Simulation summary

PbGeO3 [Pm-3m] was studied in r2SCAN meta-GGA, where its r2SCAN gap without the coupling equals 0.15 eV. Measurements on PbGeO3 (phase not stated) find an optical gap of 3.94 eV (powder, nanostructure, flower-like microstructures of nanorods 100-300 nm wide, optical absorption edge). ZrAu<sub>2</sub>Rb<sub>2</sub>Se<sub>4</sub> [#21] was studied in r2SCAN meta-GGA, where its r2SCAN gap without the coupling equals 1.30 eV. W<sub>2</sub>InK<sub>3</sub>O<sub>9</sub> [#164] was studied in r2SCAN meta-GGA, where its r2SCAN gap without the coupling equals 2.67 eV. NH4(HF)4F [I41/a] was studied in r2SCAN meta-GGA, where its r2SCAN gap without the coupling equals 8.34 eV. C<sub>11</sub>H<sub>11</sub>NO<sub>4</sub>S [#2] was studied in r2SCAN meta-GGA, where its r2SCAN gap without the coupling equals 2.49 eV. SrHfS3 [R-3] was studied in r2SCAN meta-GGA, where its r2SCAN gap without the coupling equals 2.78 eV. Within r2SCAN meta-GGA, ScY<sub>3</sub>O<sub>6</sub> [#148] is found to have a r2SCAN gap without the coupling of 5.20 eV. MoAl<sub>6</sub>Sr<sub>4</sub>O<sub>16</sub> [#119] was studied in r2SCAN meta-GGA, where its r2SCAN gap without the coupling equals 3.93 eV. Within r2SCAN meta-GGA, Hf2ON2 [P1] is found to have a r2SCAN gap without the coupling of 2.37 eV. C2H2Cu3I2N3 [P2/c] was studied in r2SCAN meta-GGA, where its r2SCAN gap without the coupling equals 2.60 eV. CaO<sub>2</sub> [#63] was studied in r2SCAN meta-GGA, where its r2SCAN gap without the coupling equals 2.91 eV. Sr<sub>3</sub>ScB<sub>3</sub>O<sub>9</sub> [#148] was studied in r2SCAN meta-GGA, where its r2SCAN gap without the coupling equals 5.30 eV. Within r2SCAN meta-GGA, double perovskite Ba2ScTaO6 [Fm-3m] is found to have a r2SCAN gap without the coupling of 3.63 eV. In the lab, it shows a band gap of 4.66 eV (powder, diffuse reflectance). Within r2SCAN meta-GGA, IrSc<sub>3</sub>O<sub>6</sub> [#148] is found to have a r2SCAN gap without the coupling of 2.51 eV. Rb<sub>2</sub>GeO<sub>2</sub>Se [#12] was studied in r2SCAN meta-GGA, where its r2SCAN gap without the coupling equals 3.06 eV. TlPtZrLi [#216] was studied in r2SCAN meta-GGA, where its r2SCAN gap without the coupling equals 1.11 eV. Rb<sub>3</sub>HSe<sub>2</sub>O<sub>8</sub> [#12] was studied in r2SCAN meta-GGA, where its r2SCAN gap without the coupling equals 4.69 eV. Within r2SCAN meta-GGA, Rb<sub>2</sub>SeOF<sub>4</sub> [#63] is found to have a r2SCAN gap without the coupling of 5.72 eV. NbH<sub>10</sub>C<sub>4</sub>OS<sub>2</sub>Cl<sub>3</sub> [#1] was studied in r2SCAN meta-GGA, where its r2SCAN gap without the coupling equals 2.27 eV. C8H4F4N2O [P-1] was studied in r2SCAN meta-GGA, where its r2SCAN gap without the coupling equals 3.72 eV. Within r2SCAN meta-GGA, SnInSe<sub>3</sub> [#162] is found to have a r2SCAN gap without the coupling of 0.42 eV.